DFT results

compound  space group  system  theory  remark  result  experiment
U₂MnO₆  P4₂/mnm  -  r2SCAN+U, fully quasi-harmonic  -  mean linear thermal expansion at 300 K in the full quasi-harmonic approximation by r2SCAN+U 5.2 10⁻⁶/K  -
Na₂HgC₂O₆  R-3  -  HSE06  -  formation energy -1.41 eV per atom  -
HgSrO₂  R-3m  -  HSE06@PBE  -  theoretical band gap 3.95 eV  -
TiSnO₃  Amm2  at 2.5 GPa  PBEsol  doubtful  shortest distance from Sn to its first shell of neighbours 2.198 Å  -
K  Im-3m  -1% uniaxial strain along [110]  MACE-MPA-0 (machine-learned potential)  -  volume 74.6 Å³ per atom  unstrained K (Im-3m): volume = 72.23 Å³/atom (78 K, diffraction)
Sn₂Ni₂Fe  P3m1  -  r²SCAN  -  largest atomic moment 2.97 μB; magnetisation 0.00 T; size of the spin polarisation at Fermi level 0.0 %; lead of parallel spins over the best other order -47 meV per magnetic atom  -
sphalerite-type CdTe  -  -  PBE  -  hole mass (harmonic mean over directions) 0.137 m_e  hole mass = 0.63 m_e (zincblende, 300 K)
SrNaAsTe₃  P1  -  r2SCAN+rVV10  -  volume 33.6 Å³ per atom  -
TiTaNbC3  I4mm  -  PET-OMat-S (machine-learned potential)  -  formation energy -0.72 eV per atom  -
Fe₂P₂O₇  Pmn2₁  -  r2SCAN+U  -  formation energy -2.15 eV per atom  -
Al3BN4  P63mc  -  PBEsol  -  volume 9.2 Å³ per atom  -
RuSi₂P₄  P1  -  r²SCAN  -  magnetic moment 0.00 μB per atom  -
Ba2TiPoO6  R3  -  HSE06  -  magnetic moment 0.00 μB per atom  -
YNaRb₂Br₆  Fm-3m  -  r2SCAN+rVV10  -  magnetic moment 0.00 μB per atom  -
NaAlI4  P21/c  -  r2SCAN+rVV10  -  formation energy -1.01 eV per atom  -
MoSnO₃F₂  P1  -  r²SCAN  -  density 4.53 g/cm³; energy above competing phases 95 meV/atom; cohesive energy 4.92 eV/atom  -
TaN  I41md  -  PBEsol  -  theoretical smallest direct gap 0.825 eV  -
Au₃PS₃  R3c  -  PBEsol  -  theoretical band gap 1.49 eV  -
ordered Ge₀.₇₅Si₀.₂₅  P3m1  -3% biaxial strain in the (0001) plane  Tersoff (force field)  -  energy relative to the unstrained cell 25.01 meV/atom; mean in-plane stress, positive in tension -6.333 GPa  -
MnTi3S6  R-3  -  r2SCAN+rVV10  -  formation energy -1.53 eV per atom  -
MoO₂(HPO₄)·H₂O  P2₁/m  -  r2SCAN+D4  -  formation energy -1.79 eV per atom  -
Ir₃RuB₄  P6₃/mmc  -  r²SCAN  -  formation energy -0.23 eV per atom  -
Na2CdSnS4  I-42m  -  PBEsol  -  theoretical smallest direct gap 2.079 eV  -
CrF₂  P2₁/c  -  r2SCAN+rVV10  -  theoretical least direct gap 1.49 eV  -